Calculated properties

DFT-r2SCAN run on BaZrO3 (space group I4/mcm) finished: atomic volume = 14.9 Å³ per atom; vs experimental value: BaZrO3 (Pm-3m): volume 14.73 Å³/atom (diffraction)
MACE-MPA-0 (machine-learned potential) run on ZnIn2GeN4 (space group No. 6), on the lattice of In2ZnSnN4 finished: lowest ω_opt(Γ) (< 0 if imaginary) = 90.49 cm⁻¹